compound & symmetry & system & theory & remark & result \\
\hline
CuAu-I-type PtMn & - & (100) plane strained biaxially by +3%, remaining dimensions unchanged & PBEsol & - & average nearest-neighbor distance 2.739 angstrom; shortest Mn nearest-neighbour distance 2.739 angstrom; maximum distance from Mn to its first-shell neighbors 2.824 angstrom \\
Lu$_{2}$Se & P6$_{3}$/mmc & spin polarisation off & r2SCAN & - & ρ 9.24 g/cm³; cohesive energy 4.86 eV atom⁻¹; electronic density of states at the Fermi level N(E$_{F}$) 1.706 per eV per atom \\
MnFe$_{6}$Co & R$\bar{3}$m & - & r2SCAN & metallic, and in good metals electrons carry most of the heat & Pugh's ratio B/G 1.83; longitudinal wave velocity 6.08 km/s; transverse elastic wave velocity v$_{t}$ 3.42 km/s; average sound velocity 3.80 km/s; T$_{Debye}$ 495 K; lower limit of lattice thermal conductivity 1.4 W/m-K \\
BaPd(PO$_{4}$)$_{2}$ & C2/m & negative charge carriers (e⁻) & HSE06+SOC & - & 900 K Seebeck coefficient when doped to 1e+18 carriers per cubic centimeter -781 uV/K; 900 K Seebeck coefficient when doped to 1e+19 carriers per cubic centimeter -582 uV/K; 900 K Seebeck coefficient when doped to 1e+20 carriers per cubic centimeter -384 uV/K; 900 K Seebeck coefficient when doped to 1e+21 carriers per cubic centimeter -184 uV/K \\
Nb2V5W2 & P-1 & - & r2SCAN & - & total magnetic moment per atom 0.00 Bohr magnetons per atom \\
film of rhombohedral Ga$_{2}$O$_{3}$(10$\bar{1}$1) on RuGe(100) & - & - & r2SCAN+rVV10 with HSE06 band edges & - & VBO (Ga$_{2}$O$_{3}$ − RuGe) -3.09 eV; CBO (Ga$_{2}$O$_{3}$ − RuGe) 0.997 eV \\
rhombohedral barium metatitanate & R3m & Fe$_\text{i}$ center & r2SCAN with HSE06 band edges & - & unpaired electron number in the q = +4 state 4; unpaired electron number in the q = +3 state 3; unpaired electron number in the q = +2 state 2; unpaired electron number in the q = +1 state 1 \\
aluminium monoselenide & Cm & - & MACE-MPA-0+D3(BJ) (machine-learned potential) & - & Voigt–Reuss–Hill shear modulus 20.96 GPa; VRH Young's modulus 53.22 GPa; elastic stiffness constant C$_{11}$ 92.02 GPa; elastic stiffness constant C$_{12}$ 32.72 GPa; elastic stiffness constant C$_{13}$ 16.55 GPa; elastic stiffness constant C$_{33}$ 51.29 GPa \\
MgTiO$_{3}$(10$\bar{1}$4) with a Ta(110) overlayer & - & - & r2SCAN+rVV10 with HSE06 band edges & - & Schottky barrier height for electrons 0.82 eV \\
TlPdPaSe3 & Cmcm & - & r2SCAN+rVV10 & - & Bader volume averaged over Tl sites 28.5 Å³; Bader volume averaged over Pd sites 19.5 Å³; Bader volume averaged over Pa sites 19.7 Å³; Bader volume averaged over Se sites 27.9 Å³ \\
alpha-trisilicon tetranitride & P31c & vanadium on the Si site, multiplicity 6, Wyckoff letter c, fractional position 0.08, 0.51, 0 & HSE06 & - & ε(+/0) − E$_{v}$ 1.30 eV; E$_{c}$ − ε(+/0) 4.84 eV; ε(0/−) − E$_{v}$ 2.69 eV; E$_{c}$ − ε(0/−) 3.44 eV; ε(−/2−) − E$_{v}$ 5.58 eV; E$_{c}$ − ε(−/2−) 0.55 eV \\
Cs$_{2}$NbI$_{4}$Br$_{2}$ & I4/mmm & - & r2SCAN+rVV10 & - & Bader volume averaged over Cs sites 38.6 Å³; Bader volume averaged over Nb sites 14.6 Å³; Bader volume averaged over I sites 47.6 Å³; Bader volume averaged over Br sites 38.1 Å³ \\
Ba3CdU2S9 & P-3m1 & - & r2SCAN+rVV10 & - & number of 5p electrons per barium atom in filled states 6.0; barium 5p band centre (filled states only, valence band top at zero) -13.19 eV; number of 4d electrons per cadmium atom in filled states 10; cadmium 4d band centre (filled states only, valence band top at zero) -7.96 eV; number of 6d electrons per uranium atom in filled states 2.9; number of 5f electrons per uranium atom in filled states 2.9 \\
VRh & Pm$\bar{3}$m & at the lattice parameters of VCo & PET-OMat-S (machine-learned potential) & without LO-TO splitting & ω$_{max}$(Γ) 190 cm^-1 \\
cesium hexachloroselenate(IV) & Fm$\bar{3}$m & - & r2SCAN+rVV10 & - & ΔE$_{hull}$ 0.0 meV atom⁻¹; cohesive energy 2.80 eV atom⁻¹; ρ 3.48 g/cm³ \\
LiMgSbO$_{4}$ & P4$_{1}$22 & - & a hybrid's calculation of manganese's light (HSE06 ΔSCF on r2SCAN+U's structure, scaled to measurement) & - & luminescence energy of divalent manganese 2.28 eV \\
FeSn$_{4}$ & I4/mmm & - & r2SCAN & - & Fe spin moment magnitude (with SOC) 2.21 μ_B; total spin magnetic moment with spin-orbit coupling 1.80 μB per formula unit \\
La$_{3}$AlVSe$_{7}$ & P6$_{3}$ & for T = 600 K & r2SCAN+rVV10 & - & κ$_{ph}$ ∥ a 0.68 W/m-K; κ$_{lat}$ (b axis) 0.68 W/m-K; lattice thermal conductivity κ$_{l}$ in the c direction 1.0 W/m-K \\
Nb$_{2}$WMo & P4/mmm & - & r2SCAN & - & C11 396 GPa; C12 156 GPa; C13 156 GPa; C33 395 GPa; C44 59.7 GPa; C66 61.6 GPa \\
In7Bi3 & Cmmm & - & r2SCAN+rVV10 & - & NN In–In separation 3.12 angstrom; NN Bi–Bi separation 3.23 angstrom; In–Bi nearest-neighbor distance 3.32 angstrom \\
HfPd$_{2}$Zn & I4/mmm & - & r2SCAN & - & hafnium 5d density of states at the Fermi energy per eV per hafnium atom 0.35; palladium 4d density of states at the Fermi energy per eV per palladium atom 0.16; zinc 3d density of states at the Fermi energy per eV per zinc atom 0.004 \\
Pm-3n V3Sn(110) on P21/c HfO2(10-1) & - & - & r2SCAN+rVV10 & this method failed a lab check: work of separation & work of separation per unit area 3.25 J m⁻² \\
C$_{12}$H$_{12}$Ag$_{2}$CoN$_{8}$ & P$\bar{4}$2$_{1}$c & - & r2SCAN+rVV10 & - & highest lattice vibrational frequency 3262 cm^-1; ⟨ω$_{ph}$⟩ 1035 cm^-1; Debye temperature from the mean lattice vibrational frequency 1985 K; widest gap in the phonon density of states 1708 cm^-1; zero-point energy correction 192.5 meV atom⁻¹; heat capacity per unit mass at constant volume and 298 K 0.651 J g⁻¹ K⁻¹ \\
Ru$_{2}$Rh$_{4}$CoCu & C222 & - & PBEsol & - & V/N 12.9 Å3/atom \\